First-principles data

## InAsSe3 in Cmc21, electrons
r2SCAN + SOC results
remark: The undoped crystal's own electrons and holes change the coefficient by 10 μV/K or more up to 10¹⁸ per cm³ at 900 K, and the second set's often at heavier doping and lower temperature too. Those values hang on the gap, and on giving electrons and holes the same relaxation time. r2SCAN usually makes a gap too narrow. HSE06 gives these bands a gap of 1.12 eV
Seebeck coefficient at 300 K (doping 1e+18 per cm³): -344 μV/K
Seebeck coefficient at 300 K (doping 1e+19 per cm³): -179 μV/K
Seebeck coefficient at 300 K (doping 1e+20 per cm³): -101 μV/K
Seebeck coefficient at 300 K (doping 1e+21 per cm³): -46 μV/K

## IrIn3 in P42/mnm, (100) surface, ending in half a plane of In over IrIn2
r2SCAN results
tensile surface stress averaged over directions: 1.8 N/m

## Ca2Ge in Fm-3m, N on Ge's site
HSE06 results
transition level above valence band (+1/0): 1.01 eV
transition level below conduction band (+1/0): 0.02 eV

## Al5Co2 in No. 194
revTPSS results
formation energy: -0.43 eV/atom
expt.: formation enthalpy -70 kcal/mol (hexagonal)

## molybdenum(VI) oxide in No. 129
r2SCAN results
volume: 14.2 Å³/atom
expt.: MoO3 (Pnma): volume 12.69 Å³/atom (diffraction)

## SrPu4O12 in C2/m
r2SCAN+U results
electrons per atom (filled shells, Pu 6d): 1.4
band centre from the valence band top (filled shells, Pu 6d): -3.83 eV
electrons per atom (filled shells, Pu 5f): 4.8
band centre from the valence band top (filled shells, Pu 5f): -2.10 eV
electrons per atom (filled shells, O 2p): 4.5
band centre from the valence band top (filled shells, O 2p): -3.02 eV

## barite-type barium tetrafluoroberyllate, electron carriers
HSE06 + SOC results
highest power factor over relaxation time (300 K): 3.0 ×10¹⁰ W/(m K² s)
highest power factor over relaxation time (600 K): 8.3 ×10¹⁰ W/(m K² s)
highest power factor over relaxation time (900 K): 15 ×10¹⁰ W/(m K² s)

## MgLiRbBr4 in No. 11
r2SCAN+rVV10 results
formation energy: -1.75 eV/atom

## Zr3Ba4O10 in No. 139
r2SCAN results
highest phonon frequency: 790 cm-1
mean phonon frequency: 268 cm-1
Debye temperature of the mean phonon frequency: 515 K
widest phonon gap: 60 cm-1
zero point energy: 49.9 meV/atom
isochoric specific heat at 298 K: 0.364 J/(g K)

## Mg4NF5 in No. 12
HSE06 results
electronic permittivity: 2.31
refractive index: 1.52
birefringence: 0.049
reflectance below the gap: 0.043
electronic polarisability: 8.15 Å³ per formula unit

## HfAu2Te3 in No. 12
r2SCAN+rVV10 results
field gradient Vzz (Hf): -7.67 ×10²¹ V/m²
quadrupole coupling size (Hf): 625 MHz
highest NQR line (Hf): 132 MHz

## CdBe4Te5 in I-4, carriers: holes
HSE06 with spin-orbit coupling where it matters, at 300 K results
density-of-states mass of the holes in HSE06: 0.68 mₑ

## CsEuS2O8 in No. 147
r2SCAN results
volume: 18.3 Å³/atom

## Ni2Gd3 in No. 12
r2SCAN results
unscreened plasma energy of free electrons: 2.62 eV
least unscreened plasma energy over polarisations: 2.17 eV
lowest plasmon: 12.85 eV
plasmonic quality −ε1/ε2 at 633 nm: 0.12
sunlight absorbed by an opaque piece: 43 %
daylight through a 10 nm film: 26 %

## C4H6N4O3S2 in P-1, at 1 GPa
HSE06+BSE results
binding energy of the lowest direct exciton: 1.794 eV
energy of the lowest bright exciton: 3.516 eV
refractive index at 589 nm with excitons: 1.906

## Cr2BaO5 in No. 59
HSE06 results
remark: doubtful: it includes the strain energy of another functional's geometry
formation energy: -2.22 eV/atom